First-principles data

At the DFT (PBE) level, EuGd2O4Br (space group P4/mmm, No. 123) shows a net magnetization of 0.00 Bohr magnetons per atom.
According to DFT (r2SCAN), La2CuCoO6 (space group R-3, No. 148) has a maximum local magnetic moment of 0.82 Bohr magnetons, a saturation magnetic polarisation J_s of 0.20 T and a lowest energy among non-FM spin configurations, referenced to FM of 49 meV per magnetic atom.
At the DFT (PBEsol) level, ScP (space group Fm-3m) (on the lattice of ScAs) (remark: without LO-TO splitting) shows a highest-frequency Γ mode without LO–TO splitting of 264 cm-1.
At the DFT (r2SCAN) level, Y2CuO4 (space group Cmce, No. 64) shows a calculated bandgap energy of 0.72 eV.
In the lab, TaNi2 (I4/mmm) shows a volume of 13.23 Å³/atom (diffraction). According to PET-MAD-S 1.6 (machine-learned potential), MoSi2-type TaNi2 has an average volume per atom of 12.9 Å³ per atom.
According to DFT (r2SCAN), ThPd5 (space group C2/m, No. 12) has a ρ_calc of 12.20 g/cm^3, an E_compound − E_competing phases of 47 meV/atom, an E_coh of 5.06 eV/atom and a density of states at the Fermi level of 0.37 per eV per atom.
According to DFT (r2SCAN), KCuMnF6 (space group P2/m, No. 10) has a current spin polarization along the optimal direction of 0.0 %, a largest altermagnetic splitting between spin-up and spin-down bands of 0.00 eV and a mean altermagnetic spin-splitting energy ⟨ΔE⟩ of 0.000 eV.
At the PET-OMAD-S (machine-learned potential) level, Al3Cu (space group Pm-3m, No. 221) shows a ΔE_f of -0.03 eV/atom.